Computed values

crystal	symmetry	case	method	remark	result	lab value
Ni1 Pd1 Pt2 Zr4	No. 6	+1.6% biaxial strain in the (001) plane, other dimensions held	hybrid DFT (HSE06)	-	near-Fermi-level density of states (DOS, window half-width ≈ 0.2 eV) 0.509 states/eV per atom; strain energy per atom 10.57 meV atom⁻¹; mean biaxial stress (tension positive) 5.541 GPa	-
C16H11NO2	P-1	-	r2SCAN+rVV10	-	distance to the convex hull 232 meV atom⁻¹; E_coh 5.39 eV atom⁻¹; mass density 1.48 g/cm³	-
BaAl2Te4	I422	-	r2SCAN+rVV10	-	distance to the convex hull 9 meV atom⁻¹; E_coh 3.87 eV atom⁻¹; mass density 4.74 g/cm³; formation energy with SOC -1.043 eV atom⁻¹	-
O4 W1 Zn1	No. 15	at 600 K	r2SCAN+rVV10	-	cubic force at classical thermal amplitudes (% of harmonic) 20; percent 4-phonon contribution to τ⁻¹ of heat-carrying phonons 17; coherence contribution to lattice thermal conductivity in percent 15	-
Au1 Ir1 Sn2	No. 164	-	DFT (r2SCAN)	-	plasma energy ħω_p along a 7.4 eV; plasma energy along the c axis 4.4 eV	-
Co1 Ge4 La2 Pt1	No. 38	-	DFT (r2SCAN)	-	ωp 2.70 eV; RMS Fermi velocity 3.79 ×10⁵ m/s; ρ0λ product 28.6 ×10⁻¹⁶ Ω m²; minimum plasma energy ħω_p 1.55 eV; maximum plasma frequency 3.51 eV; ρλ product along the best axis 18.9 ×10⁻¹⁶ Ω m²	-
Be2ZnHgS4	Pm	-	evGW0@r2SCAN	-	calculated bandgap energy 3.08 eV	-
Cu1 Ge1 La3 Se7	No. 173	-	r2SCAN+rVV10 and r2SCAN	-	Fröhlich α (electrons) 1.19; conduction-band polaron binding energy 27 meV; polaron-renormalized electron effective mass 0.76 m₀; hole Fröhlich coupling constant 1.56; polaron binding energy for holes 35 meV; polaron-renormalised hole mass 1.3 m₀	-
Al2 Ra1 S4	No. 66	-	r2SCAN+rVV10	-	distance to the convex hull 0.0 meV atom⁻¹; E_coh 4.77 eV atom⁻¹; mass density 3.65 g/cm³; formation energy with SOC -1.705 eV atom⁻¹	-
Ca1 F6 Na1 Tl1	No. 102	-	DFT (r2SCAN)	-	formation energy -2.96 eV atom⁻¹	-
I1 Sb1 Se1	No. 62	-	LAK	-	formation energy -0.30 eV atom⁻¹	formation enthalpy -77.31 kJ/mol, or -0.2671 eV/atom (powder, 298 K, electromotive force)
In1 Te1 Zn5	No. 123	-	DFT (PBEsol)	without LO-TO splitting	highest optical phonon frequency at Γ 162 cm^-1	-
Ir3 Rh1 V2	No. 65	-	DFT (r2SCAN)	-	magnetic moment at the V site 0.55 μ_B; magnetic moment at the Rh site -0.13 μ_B	-
Al1 Pd5	No. 62	-	DFT (r2SCAN)	metallic, and in good metals electrons carry most of the heat	PBEsol Wiedemann-Franz electronic thermal conductivity κel at 300 K 79 W/m·K; bulk/shear modulus ratio 3.24; longitudinal wave velocity 4.87 km s⁻¹; transverse elastic wave velocity vt 2.28 km s⁻¹; average sound velocity 2.57 km s⁻¹; Debye temperature TD 312 K; κ_min 0.88 W/m·K	-
Ca1 Ni1 Se3 Y1	No. 12	-	hybrid DFT (HSE06)	-	calculated minimum vertical gap between the valence and conduction bands 1.42 eV	-
C6 Cs2 Fe1 K1 N6	No. 14	-	DFT (r2SCAN)	-	mean vibrational wavenumber of the Cs sublattice 46 cm^-1; mean vibrational wavenumber of the K sublattice 125 cm^-1; mean vibrational wavenumber of the Fe sublattice 320 cm^-1; mean vibrational wavenumber of the C sublattice 700 cm^-1; mean vibrational wavenumber of the N sublattice 492 cm^-1	-